[r²SCAN] tetragonal Zr4MnIr3 (I4/mmm, tetragonal): magnetic moment on the zirconium atom = -0.15 μB, magnetic moment on the manganese atom = 3.57 μB
[r²SCAN] C49 TiSi2 (Cmcm): dω/dP of the highest-frequency phonon = 3.9 cm-1/GPa, mode Grüneisen parameter γ(ω_max) = 1.06, γ_min for phonon modes with ω ≥ 50 cm-1 = 0.98, K0 = 130 GPa [observed: TiSi2 (Fddd): bulk modulus = 148.9 GPa (single crystal, Hill average of Nakamura's measured elastic constants)]
[r2SCAN+rVV10] monoclinic KLiSnSe2 (C2/m, monoclinic): absolute value of eQV_zz/h at the lithium nucleus = 0.047 MHz, Li NQR frequency ν_NQR (highest line) = 0.025 MHz, Vzz at the Sn nucleus = -15.5 ×10²¹ V/m², asymmetry parameter η of the Sn EFG tensor = 0.33
[r2SCAN shifted to the HSE06 gap+SOC] trigonal LaBiO2S (P3m1, trigonal): refractive index extrapolated to infinite wavelength = 2.59, electronic part of the relative permittivity (εel) = 6.70, index of refraction n for 589 nm light = 2.78, long-wavelength birefringence = 0.046, Δn at 589 nm = 0.052, reciprocal dispersive power = 10
[r²SCAN] monoclinic KCaSiO3(OH) (P21, monoclinic): heat of formation = -2.61 eV atom⁻¹
[GGA-PBEsol] rhombohedral Bi2CrInO6 (R3, rhombohedral): lowest zone-centre optic mode frequency (negative when imaginary) = 84.76 cm^-1
[r²SCAN] monoclinic Sr2Mg2Au (C2/c, monoclinic): cell volume per atom = 30.8 Å³ per atom
[r²SCAN] tetragonal Y2MnIr4P3 (P-4m2, tetragonal): plasma frequency = 2.09 eV, root-mean-square Fermi velocity = 2.75 ×10⁵ m/s, ρ·λ = 35.1 ×10⁻¹⁶ Ω m², lowest plasma frequency ωp = 1.65 eV, maximum plasma frequency = 2.28 eV, best-axis ρλ = 31.4 ×10⁻¹⁶ Ω m²
[r2SCAN+rVV10] C6H7NO3 (P21/m): shear modulus G = 7.4 GPa, modulus of elasticity = 19.1 GPa, Poisson's ratio σ = 0.29, calculated density = 1.55 g/cm³, modulus of hydrostatic compression = 14.3 GPa, AU = 4.2
[r2SCAN+rVV10] monoclinic C12H10Cu2N4O8 (P21/c, monoclinic): stiffness matrix element C44 = 9.4 GPa, stiffness matrix element C55 = 7.1 GPa, stiffness matrix element C66 = 11.9 GPa, stiffness matrix element C15 = -2.5 GPa, stiffness matrix element C25 = -5.0 GPa, stiffness matrix element C35 = -1.2 GPa
[r²SCAN] monoclinic LaGaTe2 (P21/m, monoclinic): compression modulus = 47 GPa
[r2SCAN+SOC] MgB9N (R-3m): σ/τ (undoped, 900 K) = 0.00010 ×10¹⁸ per Ω m s
[r2SCAN+U] triclinic Cs2SrPu3O12 (P-1, triclinic): Vzz at the Cs nucleus = 7.79 ×10²¹ V/m², asymmetry parameter η of the Cs EFG tensor = 0.83, absolute value of eQV_zz/h at the cesium nucleus = 0.646 MHz, Cs NQR frequency ν_NQR (highest line) = 0.128 MHz, Vzz at the Sr nucleus = 3.43 ×10²¹ V/m², asymmetry parameter η of the Sr EFG tensor = 0.82
[r2SCAN+rVV10] triclinic (C4H8N10)Cl2·2H2O (P-1, triclinic): shear modulus G = 9.4 GPa, modulus of elasticity = 24.2 GPa, Poisson's ratio σ = 0.29, calculated density = 1.74 g/cm³, modulus of hydrostatic compression = 17.5 GPa, AU = 9.1
[HSE] hexagonal TaV3Te8 (P-6m2, hexagonal): theoretical band-gap energy = 0.00 eV
[r2SCAN with HSE06 band edges] MgSeO4 (Pnma), N on O's site, site 4c at 0.12 0.25 0.79, in equilibrium with the phases into which the crystal would decompose (remark: further charges may be stable): defect formation energy at the valence band maximum (q = 0) = 5.40 eV, defect formation energy at the valence band maximum (q = -1) = 8.12 eV
[r²SCAN] Ni2CoSe4 (C2/m): absolute value of eQV_zz/h at the cobalt nucleus = 8.63 MHz, Co NQR frequency ν_NQR (highest line) = 1.73 MHz
[r²SCAN] tetragonal K3Mg2H7 (I4/mmm, tetragonal): average Bader charge of K = 0.78 e, average Bader charge of Mg = 1.65 e, average Bader charge of H = -0.81 e
[r²SCAN] Ca2ZnGa (Fm-3m): 3d-projected local density of states at the Fermi level per eV per calcium atom = 0.38, 3d-projected local density of states at the Fermi level per eV per zinc atom = 0.008, 4s-projected local density of states at the Fermi level per eV per gallium atom = 0.020, 4p-projected local density of states at the Fermi level per eV per gallium atom = 0.80
[HSE] HfZrSnS6 (Cm) (remark: doubtful: it includes the strain energy of another functional's geometry): mixing enthalpy with respect to C2/m Zr2SnS6 and C2/m Hf2SnS6 = 0.218 meV atom⁻¹
[r²SCAN] cubic NbFe4Cu (F-43m, cubic) (remark: metallic, and in good metals electrons carry most of the heat): K/G = 1.42, compressional wave velocity = 5.29 km s⁻¹, transverse speed of sound = 3.19 km s⁻¹, average speed of sound = 3.53 km s⁻¹, Debye temperature TD = 450 K, minimum lattice thermal conductivity κ_min = 1.2 W/mK
[r²SCAN] rhombohedral Pd3Te2Se6 (R-3, rhombohedral): nearest-neighbour Se–Se distance = 2.36 Å, shortest Pd–Se distance = 2.63 Å, shortest Pd–Te distance = 2.67 Å
[r2SCAN shifted to the HSE06 gap] orthorhombic Ta2Ni3S8 (Pbam, orthorhombic): RI at 589 nm (along a) = 3.40, refractive index at 589 nm for light polarized along b = 3.12, c-axis refractive index at 589 nm = 3.87
[r2SCAN+rVV10] monoclinic CsNaCeSe3 (P21/m, monoclinic): cell volume per atom = 33.3 Å³ per atom
[r2SCAN+rVV10 with HSE06 band edges] triclinic Sn(IO3)4 (P-1, triclinic), O-site vacancy, Wyckoff 2i, at 0.27 0.14 0.55 in direct coordinates (remark: further charges may be stable): luminescence band width at room temperature for capture of an electron by the defect with charge +2 = 0.65 eV
[r²SCAN] orthorhombic CaPd3Sn2 (Pnma, orthorhombic): Vzz at the Ca nucleus = -1.24 ×10²¹ V/m², asymmetry parameter η of the Ca EFG tensor = 0.39, absolute value of eQV_zz/h at the calcium nucleus = 1.22 MHz, Ca NQR frequency ν_NQR (highest line) = 0.258 MHz
[r²SCAN] Cs2Pd(SeO3)2 (C2/m): energy above the convex hull = 52 meV atom⁻¹, energy of cohesion = 3.68 eV atom⁻¹, calculated density = 4.36 g/cm³
[r²SCAN] orthorhombic Sr2AgHfS5 (Cmc21, orthorhombic): stiffness matrix element C44 = 21.3 GPa, stiffness matrix element C55 = 27.0 GPa, stiffness matrix element C66 = 25.7 GPa
[r2SCAN+U] Ba5Mo2O10 (Cc): E(VB) − E(VB−1) in the spin channel of the valence-band maximum = 0.00 eV
[HSE] orthorhombic BaSrSi (Pnma, orthorhombic): theoretical band-gap energy = 0.91 eV
[r²SCAN] monoclinic GaCr3Se5 (C2/m, monoclinic): MFA critical temperature Tc = 265 K, paramagnetic Curie temperature θp = 225 K
[HSE] hexagonal CaPt3Sn2 (P6/mmm, hexagonal): theoretical band-gap energy = 0.00 eV